DFT (PBEsol) predicts that Ca2PtCuAl4 (Amm2) (on the lattice of Ba2PtCuAl4) has a bulk modulus of 22 GPa.

r2SCAN meta-GGA predicts that half-Heusler GeIrTa has a bulk modulus of 216 GPa.

DFT (PBEsol) gives ordered Mg5N2Se0.5S1.5 (P1, triclinic) a bulk modulus of 86 GPa.

r2SCAN meta-GGA gives PdPt4Ag4 (I4/mmm) a bulk modulus of 168 GPa.

r2SCAN meta-GGA gives double perovskite IrO6Sr2Y (Fm-3m, cubic) a bulk modulus of 155 GPa.

PET-OMAD-S (machine-learned potential) gives ScAsSe3 (P21/m) a bulk modulus of 37 GPa.

r2SCAN meta-GGA gives CuSbSn (F-43m, cubic) a bulk modulus of 70 GPa.

r2SCAN+rVV10 gives La4TeSeS2 (P2/m) a bulk modulus of 75 GPa.

HSE06 hybrid DFT gives Nb5Ti (Cmmm, orthorhombic) a bulk modulus of 169 GPa.

r2SCAN meta-GGA predicts that Zr2Ti2Co2In5 (P2/m) has a bulk modulus of 100 GPa.

r2SCAN meta-GGA predicts that wurtzite CdO (P63mc) has a bulk modulus of 100 GPa. In experiments on CdO (Fm-3m), the bulk modulus is 150 GPa (powder, high-pressure X-ray diffraction).

DFT (PBEsol) predicts that Cu3Ir6MgZn2 (Cmm2, orthorhombic) (remark: doubtful: it relaxed to a cell whose proportions differ from the given one's by over 8%) has a bulk modulus of 199 GPa.

r2SCAN+rVV10 gives Ba2MgScSe5 (Cmc21, orthorhombic) a bulk modulus of 40 GPa.

r2SCAN+rVV10 predicts that Cu2Te4W (I-42m, tetragonal) has a bulk modulus of 26 GPa.

r2SCAN+rVV10 gives GePbS8Sn6 (Pm, monoclinic) a bulk modulus of 33 GPa.

r2SCAN meta-GGA predicts that N2NaO2Zr3 (P63/mmc, hexagonal) has a bulk modulus of 162 GPa.

r2SCAN meta-GGA predicts that CuPtTa (Imm2, orthorhombic) has a bulk modulus of 237 GPa.

r2SCAN meta-GGA predicts that CuPd6Zr (P4/mmm, tetragonal) has a bulk modulus of 179 GPa.

r2SCAN meta-GGA gives As5Sc6Te (C2/m, monoclinic) a bulk modulus of 88 GPa.

r2SCAN meta-GGA predicts that Ag4CdIn (F-43m) has a bulk modulus of 78 GPa.

r2SCAN meta-GGA predicts that BCa2Ru2Si2 (C2/m, monoclinic) has a bulk modulus of 91 GPa.

MACE-MPA-0 (machine-learned potential) predicts that Al2Rh2Si (P-3m1, trigonal) has a bulk modulus of 176 GPa.

r2SCAN meta-GGA gives F7LaSn (P21/c, monoclinic) a bulk modulus of 39 GPa.

r2SCAN meta-GGA predicts that InIrMgZr (F-43m, cubic) has a bulk modulus of 140 GPa.